Calculated properties

crystal, symmetry, case, method, remark, computed bandgap energy [eV], measured
La3V2O7, "I4/mmm, No. 139", -, DFT-PBEsol, not the ground state, 0.0, -
SrAlSnH, "P3m1, No. 156", -, DFT-r2SCAN, -, 0.9, -
Ca2Rh3ZnGe4, "P-4m2, No. 115", -, DFT-r2SCAN, -, 0.0, -
ScCo6Ge6, "Imm2, No. 44", -, DFT-r2SCAN, -, 0.0, -
β-GaS, P63/mmc, -, HSE06+D3(BJ), -, 2.2, band gap 2.5 eV
elemental chlorine (Cl), "C2/m, No. 12", -, HSE06+D3(BJ), -, 3.3, -
caesium triborate (CsB3O5), "P212121, No. 19", r²SCAN-relaxed geometry, G0W0@HSE06, -, 9.2, optical gap 7.42 eV (absorption edge)
KPu2I6, "P-31m, No. 162", -, r2SCAN+U, -, 0.2, -
PtS, P42/mmc, -, MN12-SX, -, 1.9, "optical gap 0.8 eV (300 K, direct)"
Cu2InSn, "Pmc21, No. 26", -, rVV10, -, 0.0, -
Zr2Nb6In, "I4/mmm, No. 139", -, DFT-r2SCAN, -, 0.0, -
UPu2F8, "C2/m, No. 12", -, DFT-HSE06, -, 0.0, -
LaAgF4, "P4/mmm, No. 123", -, DD-r2SCANH, -, 6.9, -
HfTiSnSe3S3, "Cm, No. 8", -, DFT (LDA), -, 0.2, -
TiCu2Al5, "I4/mmm, No. 139", -, r2SCAN+rVV10, -, 0.0, -
TaPd6Zn, "P4/mmm, No. 123", -, HSE12s, -, 0.0, -
La4O3N2, "C2/m, No. 12", -, DFT-HSE06, -, 2.6, -
Na3CrRh2Se6, "C2/m, No. 12", -, DFT-HSE06, -, 1.7, -
B3 magnesium telluride, -, -, B3PW91, -, 3.6, band gap 3.6 eV
C12H10Eu2O16, P-1, -, DFT-HSE06, -, 2.8, -
MgCd3SeTe3, "Amm2, No. 38", -, MN15, -, 2.5, -
BaPbS2, "Pm, No. 6", -, DFT-HSE06, -, 1.8, -
InNbO3, "P2/c, No. 13", -, DFT-PBEsol, -, 1.6, -
InCrFCl2, "P4/mmm, No. 123", parallel spin configuration, DFT-HSE06, doubtful, 1.2, -
V2Au3Zn, P4/mmm, -, DFT-PBEsol, not the ground state; doubtful, 0.0, -
Pt2NiAl4 (10-10), "R-3m, No. 166", t_film = 6.0 Å, DFT-HSE06, -, 0.0, -
tetradymite-type Bi2Te2Se, R-3m, -, PBE0, -, 1.2, band gap 0.3 eV (n-type)
V6InGa, "Pm-3, No. 200", -, DFT-HSE06, -, 0.0, -
KCuS2, "Cmcm, No. 63", -, r2SCANh, -, 1.6, -
chalcopyrite silver aluminium telluride, -, -, an optimally tuned hybrid with spin-orbit coupling, -, 2.3, band gap 2.35 eV
ScMnCo2C, "P4/mmm, No. 123", -, vdW-DF, -, 0.0, -
SrRu2GeAs, "I4mm, No. 107", -, vdW-DF3-opt1, -, 0.0, -